Task: estimate the DFT-r2SCAN result for monoclinic silver zinc iron oxide (Ag5Zn2Fe3O10) (C2/m).
Answer: ΔE_f -1.0 eV atom⁻¹

Q: What does r²SCAN+rVV10 give for hexagonal magnesium iodide (MgI2) (P63mc)?
A: The ΔE_f is -1.2 eV atom⁻¹.
In the lab, MgI2 (P-3m1) shows a formation enthalpy of -87.5 kcal/mol (298 K).

Task: estimate the DFT-r2SCAN result for Rh3CdIn2 (P-3m1).
Answer: ΔE_f -0.5 eV atom⁻¹

Task: estimate the DFT-PBE result for UFe4Al8 (I4/mmm).
Answer: ΔE_f -0.3 eV atom⁻¹

Q: What does DFT-r2SCAN give for RbMgF3 (P63/mmc)?
A: The ΔE_f is -3.5 eV atom⁻¹.

Task: estimate the r²SCAN+U result for Mn2VSbO6 (P1).
Answer: ΔE_f -2.1 eV atom⁻¹

Task: estimate the DFT-r2SCAN result for LaMnO3 (Imma).
Answer: ΔE_f -3.0 eV atom⁻¹
Experiment gives LaMnO3 (Pnma) a formation enthalpy of -1425 kJ/mol (298.15 K, experimental standard enthalpy).

Q: What does DFT-r2SCAN give for orthorhombic zirconium titanium silicide (ZrTiSi) (Pnma)?
A: The ΔE_f is -0.8 eV atom⁻¹.

Task: estimate the DFT-r2SCAN result for monoclinic Pd-Pb-Bi compound Pd2PbBi (Cm).
Answer: ΔE_f -0.3 eV atom⁻¹

Q: What does DFT-HSE06 give for cubic AgAsCl6Rb2 (Fm-3m)?
A: The ΔE_f is -1.3 eV atom⁻¹.

Task: estimate the r²SCAN+rVV10 result for tetragonal ordered Rb0.5Li0.5Cl (I4/mcm).
Answer: ΔE_f -2.2 eV atom⁻¹

Task: estimate the DFT-PBEsol result for rhombohedral C2N4NaY (R-3m).
Answer: ΔE_f -0.7 eV atom⁻¹

Q: What does DFT-r2SCAN give for delafossite ScCuO2 (R-3m) (remark: doubtful: it includes the strain energy of another functional's geometry)?
A: The ΔE_f is -2.6 eV atom⁻¹.

Task: estimate the r²SCAN+U result for monoclinic lithium titanium oxide (Li2TiO3) (C2/m) (spin-restricted).
Answer: ΔE_f -2.9 eV atom⁻¹
As measured, Li2TiO3 (C2/c) has a formation enthalpy of -1671 kJ/mol, or -2.886 eV/atom (298.15 K, National Bureau of Standards selected value).

Q: What does r²SCAN+rVV10 give for CsYbBr3 (Pm-3m)?
A: The ΔE_f is -2.2 eV atom⁻¹.

Task: estimate the DFT-r2SCAN result for tetragonal Ce2N2Te (I4/mmm).
Answer: ΔE_f -1.8 eV atom⁻¹

Task: estimate the DFT-r2SCAN result for cubic CaO12Te4 (Im-3) (spin-restricted).
Answer: ΔE_f -1.2 eV atom⁻¹

Task: estimate the DFT-r2SCAN result for RbMo3Te3 (P63/m).
Answer: ΔE_f -0.6 eV atom⁻¹

Task: estimate the r²SCAN+rVV10 result for rhombohedral Li-In-Bi compound LiIn3Bi (R3m).
Answer: ΔE_f -0.1 eV atom⁻¹

Q: What does DFT-PBE give for C1b CoMnSb?
A: The ΔE_f is -0.1 eV atom⁻¹.

Task: estimate the DFT-PBE result for rhombohedral lanthanum europium rhodium telluride (La3Eu4Rh4Te5) (R-3m).
Answer: ΔE_f -1.2 eV atom⁻¹

Task: estimate the DFT-r2SCAN result for tetragonal strontium manganese nitride (SrMnN2) (I-42d).
Answer: ΔE_f -0.7 eV atom⁻¹

Task: estimate the DFT-r2SCAN result for rhombohedral O9Po3W (R-3).
Answer: ΔE_f -1.4 eV atom⁻¹

Task: estimate the DFT-r2SCAN result for orthorhombic ordered TiGa0.5Al0.5 (Pmmm).
Answer: ΔE_f -0.5 eV atom⁻¹